According to r2SCAN meta-GGA, ScTiN (space group Cmmm) has a G-modulus of 109 GPa and a Young's modulus of elasticity of 270 GPa.

At the r2SCAN meta-GGA level, CaCu2Al3 (20-21) (space group P6/mmm) shows an E_vac − E_F of 3.88 eV.

According to r2SCAN with spin-orbit coupling in second variation, Sc5MgCo4 (space group R-3m) has a r2SCAN orbital moment on the atom with the largest magnetic moment of 0.051 μ_B.

According to HSE06 hybrid DFT, Si-site Hf neighboring O-site C (Hf_{Si}–C_{O}) in low quartz (SiO2) (remark: C_O–Hf_Si(+3) has rearranged away from the named sites; C_O–Hf_Si(+3) may not be converged; the host may rearrange around C_O–Hf_Si(+3)) has an E_b ((C_{O}-Hf_{Si})^{•••} from C_{O}^{••} + Hf_{Si}^{×} + h⁺, positive = bound) of 2.06 eV.

According to r2SCAN meta-GGA, LiSrB3S6 (space group Cc) has a convex hull distance ΔE_hull of 0.0 meV atom⁻¹, a crystal binding energy relative to isolated atoms of 4.65 eV/atom and a D_calc of 2.28 g/cm^3.

At the HSE06, on the structure from r2SCAN+rVV10, of the electrons alone, at long wavelengths level, Mg4MnSe5 (space group I-4) shows a birefringence of 0.000 and a refractive index (RI) of 2.107.

According to r2SCAN meta-GGA, V3CoNi4 (space group I4/mmm) has an on-site magnetic moment m_Co of 1.55 μ_B and an on-site magnetic moment m_Ni of 0.29 μ_B.

According to r2SCAN meta-GGA, La2MnHfW6O24 (space group P1) (remark: the magnetic order is undecided) has a net magnetic moment μ of 0.15 μB/atom.

According to DFT (PBEsol), MgSc2O4 (space group Cmce) has a calculated bandgap energy of 3.50 eV.

According to MS-PBEl, reidite (ZrSiO4) (space group I4_1/a) has an atomic volume of 10.0 Å3/atom. Experimentally, it has a volume of 9.81 Å³/atom (diffraction).

According to HISS, ZrNbRuC (space group P-6m2) has an electronic DOS in a window of about ±0.2 eV centered on the Fermi energy of 0.446 states/eV per atom.

According to r2SCAN meta-GGA, NbRuRhIr (space group Pmmm) has a colour parameter L* of 83, a CIE 1976 a* coordinate of -1, a b* value of -4 and a C*_ab of 4.

At the r2SCAN meta-GGA level, Sr2Mg16Al (space group R3m) shows a V_zz(Al) of -1.05 ×10²¹ V/m², a η_Q(Al) of 0.00, a magnitude of e²qQ/h at the Al site of 3.71 MHz and a highest zero-field quadrupole resonance frequency of the Al nuclei of 1.11 MHz.

At the BLYP level, Mn5Ni (space group P6_3/mmc) shows a net magnetic moment μ of 0.72 μB/atom.

At the PET-MAD-S 1.6+D3(BJ) (machine-learned potential) level, Li2TiF6 (space group P-31m) shows a min. optical phonon freq. at Γ (imag. as negative) of 177.8 cm^-1.

According to r2SCAN meta-GGA, Zr4GaSn (space group P4/mcc) has a density of states at the Fermi energy including spin-orbit interaction of 0.79 per eV per atom.

At the PET-OMat-S (machine-learned potential) level, Ca6AlSnO2 (space group Fm-3m) (remark: without LO-TO splitting) shows an ω_max(Γ) of 322 cm^-1.

At the r2SCAN meta-GGA level, CdZn2S3 (space group Cc) (at 600 K) shows a third- to second-order force ratio F_3/F_2 in percent at classical thermal displacements of 29, a percentage contribution of four-phonon processes to the scattering of heat-carrying phonons of 28 and a percentage contribution of tunneling to thermal conductivity of 4.

At the r2SCAN+SOC level, the (111) surface of RhPt3 (space group Pm-3m) (4.5 Å film) (remark: doubtful) shows an electronic DOS in a window of about ±0.2 eV centered on the Fermi energy of 1.870 states/eV per atom.

According to PET-OMat-S (machine-learned potential), Nb3Cu (space group P4/nmm) has a Voigt–Reuss–Hill shear modulus of 24.53 GPa, a Young's modulus E in the Hill approximation of 70.04 GPa, a C11 of 208.5 GPa, a C12 of 144.4 GPa, a C13 of 123.8 GPa and a C33 of 249.5 GPa.

According to HSE06 hybrid DFT, B9C2N9 (space group Cm) has a calculated direct gap E_g^dir of 2.67 eV.

According to r2SCAN+rVV10, Au3Ge2Bi2 (space group C2/m) has a hyperbolic bandwidth of 0.00 eV and a ⟨ε_2^inter⟩ (800–2500 nm) of 56.

At the r2SCAN+rVV10 and r2SCAN level, rock-salt RbCl (space group Fm-3m) shows a Fröhlich coupling constant α for electrons of 3.55, a polaron binding energy E_pol (electron) of 83 meV, a polaron mass for electrons of 0.93 m₀, a hole Fröhlich parameter α_h of 9.49 and an effective longitudinal optical phonon frequency of 22 meV.

According to HSE06 hybrid DFT, Cs6Cd6Te11 (space group P1) has a calculated direct gap E_g^dir of 1.01 eV.

At the r2SCAN meta-GGA level, ScMg2Pd3 (space group Cmmm) shows a reflectance (λ = 450 nm) of 43 %, a reflectance (λ = 550 nm) of 53 %, a reflectance (λ = 633 nm) of 65 % and a reflectance (λ = 650 nm) of 67 %.

According to PBEsol+DMFT, Ru2AgGa4 (space group I4/mmm) has a largest paramagnetic-state d-shell local moment at long times of 0.095 μ_B, a largest unscreened (instantaneous) d-shell local moment of 1.456 μ_B and a ratio of the quasiparticle effective mass to the band mass of 1.109.

According to r2SCAN meta-GGA, FrPtCl5F (space group Cm) has an electronic DOS in a window of about ±0.4 eV centered on the Fermi energy of 1.203 states/eV per atom and an ω_max(Γ) of the simulation cell of 519.6 cm^-1.

According to r2SCAN+rVV10, NaSr6BiPo6Te2 (space group Fm-3m) has a calculated bandgap energy of 1.38 eV.

At the r2SCAN with HSE06 band edges level, interstitial H in MgPd2PtO6 (space group Cmmm) shows a charge-state transition level (+/0) referenced to the VBM of 0.47 eV and a charge-state transition level (+/0) under the CBM of 0.02 eV.

At the r2SCAN+rVV10 level, In3Te (space group Pmmn) shows a free-carrier plasma energy without interband screening of 4.64 eV, a minimum unscreened ħω_p over polarizations of 3.48 eV, a lowest bulk plasmon energy of 11.74 eV, a localized surface plasmon resonance quality factor −ε_1/ε_2 at 633 nm of 0.39, a solar energy absorption of an opaque layer of 29 % and a daylight transmittance of a 10 nm film of 12 %.

According to HSE03, B2 NiAl (space group Pm-3m) has an electronic DOS in a window of about ±0.2 eV centered on the Fermi energy of 0.318 states/eV per atom and a Fermi velocity averaged over the Fermi surface of 9.090 10⁵ m/s.

At the DFT (PBEsol) level, Y2Ir2In (space group Immm) shows a min. optical phonon freq. at Γ (imag. as negative) of 83.63 cm^-1.